hcp scandium, at 1.5 GPa
functional: DFT (PBEsol)
electron-phonon resistivity at 300 K: 40.5 μΩ·cm
measured: Sc (hcp, P63/mmc) at ambient pressure: resistivity = 61 μΩ cm

Hf₂ZrC₂N (P3m1, trigonal)
functional: DFT (PBEsol)
electron-phonon resistivity at 300 K: 10.8 μΩ·cm

Mo₃ZrN₄ (P-6m2, hexagonal)
functional: DFT (PBEsol)
electron-phonon resistivity at 300 K: 50.3 μΩ·cm

cubic lanthanum dihydride, +0.5% biaxial strain in the (001) plane
functional: DFT (PBEsol)
electron-phonon resistivity at 300 K: 16.4 μΩ·cm
measured: unstrained LaH2 (Fm-3m): resistivity = 30 μΩ cm (295 K)